| compound | space group | system | experiment | theory | result |
|---|---|---|---|---|---|
| InAlN2 | R-3m | +1.12% shear strain between [1-100] and [0001] | - | PBEsol on HSE06 bands with spin–orbit coupling | direction-averaged μ_e at 300 K 975.4 cm² V⁻¹ s⁻¹; one-third of the trace of the hole mobility tensor at 300 K 78.21 cm² V⁻¹ s⁻¹ |
| mercury tetraborate | Pmn2₁ | - | - | HSE06 | theoretical minimum direct energy gap 3.70 eV; theoretical energy gap including spin-orbit interaction 3.54 eV; D_calc 6.00 g/cm³; energy relative to competing phases 65 meV per atom |
| alpha-diantimony trioxide | - | - | volume = 17.34 Å³/atom (diffraction) | r2SCAN+rVV10 | average volume per atom 17.1 Å3/atom |
| Al₃InCu₂ | Fmm2 | - | - | PBEsol+D3(BJ) | DOS within ~0.2 eV of E_F 0.350 states/eV per atom |
| zinc(II) selenide | - | uniaxially strained by -2% along [001] | unstrained ZnSe (F-43m): density = 5.266 g/cm³ | PBEsol | D_calc 5.377 g/cm³; average distance from each atom to its closest neighbor 2.438 Å; shortest Zn–neighbor distance in the first coordination shell 2.438 Å; first-shell Zn bond distance (max.) 2.438 Å; strain averaged over the two transverse directions 0.762 % |
| Zn₃Na | Pm3̄m | - | - | PBEsol | D_calc 5.364 g/cm³; average distance from each atom to its closest neighbor 2.884 Å; lattice parameter a 4.078 Å; average distance from the Zn site to its 12 nearest neighbors 2.884 Å |
| NbTiCN | P6̄m2 | - | - | PBEsol | DOS within ~0.4 eV of E_F 0.476 states/eV per atom |
| Al₅TaNbTi | P4/mmm | - | - | PET-MAD-S 1.6 (machine-learned potential) | lowest optical phonon frequency at Γ (imaginary shown as negative) 119.6 cm-1 |
| ZnCdS2 | P-4m2 | - | - | PBE | theoretical bandgap energy 1.37 eV |
| Al2NP | R3m | -0.8% biaxial strain in the (0001) plane | - | vdW-DF-C09 | energy relative to the unstrained structure 1.234 meV per atom; mean in-plane normal stress in the tension-positive convention -1.571 GPa |
| potassium metagermanate | Cmc2₁ | - | - | r2SCAN | formation energy per atom -1.92 eV per atom |
| hcp cadmium metal | P6₃/mmc | +4.5% shear deformation between [0001] and [112̄0] | unstrained Cd (P63/mmc): electron–phonon coupling constant = 0.38 (by McMillan's formula, inverted McMillan formula from Tc and the Debye temperature) | PBEsol | lowest optical phonon frequency at Γ (imaginary shown as negative) 37.21 cm-1; electron-phonon coupling strength λ 0.498; electron mean free path (EMFP) at 300 K 14.26 nm |
| Cd5HgS2Se4 | P3m1 | neutral S vacancy (next to 4 Cd), 36-atom cell, from the pure elements | - | MACE-MPA-0 (machine-learned potential) | formation enthalpy 2.52 eV |
| aluminium phosphide | P6₃ | non-spin-polarized | AlP (F-43m): band gap = 2.45 eV (300 K) | r2SCAN | theoretical bandgap energy 2.32 eV |
| PdCs₂I₆ | I4/mmm | - | - | HSE06 | theoretical minimum direct energy gap 1.30 eV |
| 2H-PbI2 | P-3m1 | -3.6% biaxial strain in the (0001) plane | unstrained PbI2 (hexagonal, P-3m1): band gap = 2.57 eV | PBE+D3(BJ) | theoretical bandgap energy 2.25 eV |